Computed values

Task: estimate the PBEsol+DMFT result for a W$_\text{Mo}$ center in MoCu$_{2}$Se$_{4}$ (space group I-42m) (1 out of 5).
Answer: largest long-lived d-shell local moment in the paramagnetic state 0.005 μ_B and highest instantaneous on-site magnetic moment of the d electrons 1.754 μ_B

Q: What does r2SCAN meta-GGA give for YSi$_{3}$ (space group Cmcm)?
A: The volume is 19.0 A^3/atom.

Q: What does r2SCAN meta-GGA give for CoZn2 (space group Cmcm)?
A: The Co–Co nearest-neighbor distance is 2.56 Å and the Zn–Zn nearest-neighbor distance is 2.56 Å.

Q: What does optB86b-vdW give for Au$_{4}$Zr (space group I4/m)?
A: The electronic density of states near the Fermi level (within about 0.2 eV) is 0.389 states/eV per atom.

Task: estimate the SCAN0 result for Mo$_{2}$MnMgO$_{8}$ (space group P2) ((010) biaxial strain, ε = +1%).
Answer: net spin moment 0.42 μB/atom

Task: estimate the r2SCAN meta-GGA result for the (1 0 3) surface of ThCr2Si2-type Zn$_{2}$BaP$_{2}$.
Answer: VBM depth below vacuum 3.89 eV
Measurements on Zn2BaP2 (I4/mmm) find a surface ionisation energy of 4.9 eV (powder, photoelectron yield spectroscopy).

Q: What does r2SCAN+rVV10 give for MoY$_{6}$Sb$_{2}$ (space group P-62m)?
A: The modulus of elasticity in shear is 38.6 GPa, the Young's modulus is 95.9 GPa, the Poisson ratio is 0.24, the density is 5.80 g/cc and the bulk modulus B is 61.1 GPa.

Task: estimate the r2SCAN+rVV10 result for CaY3BiSe3 (space group Pm-3m).
Answer: E$_{form}$ -1.84 eV atom⁻¹

Q: What does r2SCAN meta-GGA give for GaNi$_{16}$Sr$_{2}$ (space group R3m)?
A: The average partial charge on strontium by Bader partitioning is 1.30 e, the average partial charge on nickel by Bader partitioning is -0.19 e and the average partial charge on gallium by Bader partitioning is 0.43 e.

Task: estimate the HSE06 with r2SCAN's spin-orbit shift result for the SiH/BiTeI vdW heterojunction.
Answer: calculated energy gap of BiTeI 1.17 eV and calculated energy gap of SiH 2.91 eV

Q: What does r2SCAN meta-GGA give for IrTeSe$_{2}$ (space group P1)?
A: The interband transition threshold is 0.82 eV, the solar absorptivity of the opaque material is 57 %, the daylight transmission at 10 nm thickness is 26 %, the hyperbolic bandwidth is 0.00 eV and the average interband dielectric loss factor ε″ over the 800–2500 nm band is 4.8.

Task: estimate the PET-MAD-S 1.6 (machine-learned potential) result for Nb2GaC MAX phase (space group P63/mmc) (+1.2% biaxial strain in the (11-20) plane) (remark: without LO-TO splitting).
Answer: maximum zone-center phonon frequency (no LO-TO splitting) 603 cm^-1

Q: What does r2SCAN+rVV10 give for NpCsSe$_{2}$F (space group P2$_{1}$/m)?
A: The volume is 31.6 A^3/atom.

Q: What does r2SCAN+D3(BJ) give for Pd$_{3}$PtSe$_{8}$ (space group C2/m)?
A: The average distance d$_{avg}$ from Se to the 3 nearest atoms is 2.520 Å.

Q: What does PBEsol+DMFT give for ZnRhMg (space group Imma)?
A: The largest long-lived d-shell local moment in the paramagnetic state is 0.032 μ_B, the highest instantaneous on-site magnetic moment of the d electrons is 0.997 μ_B and the mass enhancement m*/m is 1.076.

Q: What does r2SCAN+U give for MgFe2NbO6 (space group P1)?
A: The E$_{form}$ is -2.40 eV atom⁻¹.